Simulation summary

Task: estimate the r²SCAN result for orthorhombic RuY3 (#62).
Answer: reflectivity at 450 nm 54 %, reflectivity at 550 nm 53 %, reflectivity at 633 nm 52 % and reflectivity at 650 nm 52 %

Task: estimate the r²SCAN+rVV10 result for cubic Bi3LaSr3 (#198).
Answer: electron effective mass m* 1.80 m₀

Q: What does r²SCAN+rVV10 give for rhombohedral La3KSe4 (#166)?
A: The mean atomic volume is 30 A^3/atom.

Q: What does HSE06 give for monoclinic MgBaH2O2At2 (#8)?
A: The min. optical phonon freq. at Γ (imag. as negative) is 31.23 cm⁻¹.

Q: What does r²SCAN give for cubic NiCo7Si16 (#225)?
A: The room-temperature resistivity is 9 uOhm cm.

Q: What does r²SCAN give for gold (211)?
A: The specific surface energy is 1.0 J m-2.
Experiment gives Au (Fm-3m) a mean surface energy of 1.35 J/m² (solid-vapor interface).

Task: estimate the r²SCAN result for Hf2RuPdSb2 (I-42d).
Answer: elastic constant C11 222 GPa, elastic constant C12 108 GPa, elastic constant C13 108 GPa, elastic constant C33 227 GPa, elastic constant C44 71.4 GPa and elastic constant C66 70.1 GPa

Q: What does PET-OMAD-S (machine-learned potential) give for Zr4PdAu (I422)?
A: The min. optical phonon freq. at Γ (imag. as negative) is 61.21 cm⁻¹.

Task: estimate the optB88-vdW result for tetragonal strontium molybdate(VI) (remark: without LO-TO splitting).
Answer: ω_max(Γ) 869 cm⁻¹
Experiment gives it a highest zone-centre phonon of 886 cm⁻¹ (powder, FT-Raman).

Task: estimate the r²SCAN+rVV10 shifted to the HSE06 gap result for C13H15NO6 (P-1).
Answer: zero-frequency electronic refractive index 1.69, ion-clamped dielectric constant 2.84, refractive index at 589 nm 1.72, zero-frequency electronic birefringence Δn(0) 0.301, birefringence at 589 nm 0.337 and Abbe number 26

Task: estimate the HSE06 + spin-orbit coupling result for conduction-band electrons in monoclinic ordered GeTe0.5S0.5 (#11).
Answer: Seebeck coefficient S at T = 300 K and doping concentration 1e+18 cm⁻³ -434 μV/K, Seebeck coefficient S at T = 300 K and doping concentration 1e+19 cm⁻³ -243 μV/K, Seebeck coefficient S at T = 300 K and doping concentration 1e+20 cm⁻³ -104 μV/K and Seebeck coefficient S at T = 300 K and doping concentration 1e+21 cm⁻³ -60 μV/K

Q: What does r²SCAN+rVV10 give for monoclinic Y2HoRb3Te6 (#12)?
A: The electron effective mass along a is 0.43 m₀, the effective electron mass in the b direction is 0.43 m₀ and the electron effective mass perpendicular to the ab plane is 0.72 m₀.

Task: estimate the r²SCAN+rVV10 with HSE06 band edges result for antisite Cd on the In sublattice in rhombohedral InCdAsS (#160) (in the growth environment that most promotes this defect).
Answer: E_f(q = 0, E_F = E_VBM) 1.00 eV and E_f(q = -1, E_F = E_VBM) 1.04 eV

Q: What does r²SCAN+U give for monoclinic CrNaF4 (#14)?
A: The band gap pressure coefficient is 21.2 meV/GPa, the computed band gap volume deformation potential is -1.02 eV, the computed dE_g^dir/d ln V is -0.86 eV, the logarithmic volume derivative of the magnetic moment is 0.01 and the bulk modulus is 48.1 GPa.

Task: estimate the r²SCAN result for monoclinic Pt5TaTi6 (#10).
Answer: plasma energy ħω_p 3.00 eV, r.m.s. Fermi speed 3.03 ×10⁵ m/s, product of resistivity and mean free path 17.8 ×10⁻¹⁶ Ω m², lowest plasma frequency ω_p 2.00 eV, maximum plasma frequency 3.56 eV and product of resistivity and electron mean free path along the most favourable axis 13.8 ×10⁻¹⁶ Ω m²

Task: estimate the r²SCAN with HSE06 band edges result for antisite Si on the Li sublattice in tetragonal Li3NaSiO4 (#88) (16f site, fractional coordinates 0.03, 0.09, 0.56) (remark: further charges may be stable).
Answer: photoluminescence linewidth at 300 K for recombination of a valence-band hole with the defect in charge state +1 0.92 eV

Q: What does r²SCAN+rVV10 give for tetragonal RuRb3Cl7 (#127)?
A: The net spin moment is 0.0 μ_B/atom.

Task: estimate the r²SCAN result for monoclinic KYbN4H8 (#15).
Answer: effective density of states in the valence band at 300 K 6e+20 cm^-3, splitting between the top valence band and the next same-spin band 0.00 eV and energy separation between the spin-up and spin-down valence-band maxima 0.16 eV

Q: What does r²SCAN+rVV10 give for amorphous As47Te53?
A: The dens. is 5.345 g/cc, the average CN is 2.523, the avg. bond length is 2.640 Å and the energy of formation ΔE_f is 0.116 eV per atom.

Q: What does r²SCAN give for monoclinic Pd5Te2 (#12)?
A: The computed energy band gap is 0.0 eV.

Q: What does r²SCAN+rVV10 give for C3H4N6O2 (P21/c)?
A: The N 2p electron count per atom (filled states) is 2.9 and the DOS-weighted average of E − E_VBM over occupied N 2p states is -4.75 eV.

Task: estimate the r²SCAN result for monoclinic RuCu2Ba2O6 (#12).
Answer: mean atomic volume 14 A^3/atom

Q: What does r²SCAN + spin-orbit coupling give for conduction-band electrons in tetragonal ordered Mg0.25Hg0.75Se (#121) (remark: The undoped crystal's own electrons and holes change the coefficient by 10 μV/K or more up to 10¹⁸ per cm³ at 600 K and up to 10¹⁸ at 900 K, and the second set's often at heavier doping and lower temperature too. Those values hang on the gap, and on giving electrons and holes the same relaxation time. r2SCAN usually makes a gap too narrow. HSE06 gives these bands a gap of 0.69 eV)?
A: The peak thermoelectric power factor per relaxation time at 300 K is 0.73 ×10¹⁰ W/(m K² s), the peak thermoelectric power factor per relaxation time at 600 K is 2.2 ×10¹⁰ W/(m K² s) and the peak thermoelectric power factor per relaxation time at 900 K is 4.3 ×10¹⁰ W/(m K² s).

Q: What does r²SCAN give for tetragonal Au7AgBa2 (#115)?
A: The ⟨q_Bader⟩(Ba) is 1.42 e, the ⟨q_Bader⟩(Ag) is 0.06 e and the ⟨q_Bader⟩(Au) is -0.42 e.